First-principles data

GeN₂Sr [I4̄2d] by r²SCAN → conduction-band density of states effective mass 0.31 m₀, minimum directional electron effective mass 0.29 m₀, heaviest principal electron mass 0.32 m₀, energy separation to the next conduction band at the CBM 0.87 eV, hole density-of-states effective mass 2.10 m₀, hole effective mass in the lightest direction 0.72 m₀
vanadium(IV) oxide [Pbcn], double counting: following, kelvin: 600 by PBEsol+DMFT at 600 K → minimum of the magnetic-ion character at the VBM and at the CBM (DMFT, 0 if gapless or if the gap is set by a wide band) 0.0 %
BaO₃Tc [Pm3̄m] by r²SCAN → cell volume per atom 13 Å^3/atom
CaCd2P2 [P-3m1], +1.2% biaxial strain in the (0001) plane by PBEsol → out-of-plane strain normal to (0001) -0.827 %
CuSe2 [Pnnm] by r²SCAN+rVV10 → E_f -0.1 eV/atom [observed: formation enthalpy = -43.1 kJ/mol (at 298 K, by calorimetry)]
LaAuAl4Si2 [R-3m] by PBEsol → intrinsic (phonon-limited) resistivity along the easy transport direction at room temperature 13.02 μΩ cm, resistivity anisotropy ρ_max/ρ_min 3.30, phonon-limited electrical resistivity at 77 K from the Ziman formula 2.00 μΩ cm, phonon-limited temperature coefficient of resistivity α (300 K) 0.39 % per K, Drude transport lifetime τ_tr at room temperature 19.3 fs, plasma frequency (PBEsol) 3.86 eV
BiInBr6 [R-3] by DD-RSH-CAM with spin-orbit coupling → calculated bandgap difference (lowest direct − fundamental, DD-RSH-CAM) 0.17 eV
Li4GeO4 [Cmcm], start: r²SCAN by GW (G₀W₀@r²SCAN) → calculated VBM–CBM gap 7.7 eV
nickel diarsenide [Pa3̄], at the lattice parameters of PtAs₂ by HSE03 → calculated VBM–CBM gap 0.0 eV [observed: unstrained NiAs2 (β, rammelsbergite, marcasite type, Pnnm): band gap = 0.05 eV (ceramic, thermal gap, approximate, from data at 400-500 K, resistivity vs temperature)]
Cd₂Pd₂Ra [I4/mmm] by r²SCAN → magnetic moment per atom 0.0 Bohr magnetons per atom
potassium cyanide [R3m] by r²SCAN → cell volume per atom 23 Å^3/atom
ordered ZnS₀.₅Se₀.₅ [Pmn2₁], +0.8% (010) biaxial strain by PBEsol → strain energy per atom 1.043 meV per atom, mean in-plane stress σ_∥ (positive = tensile) 0.997 GPa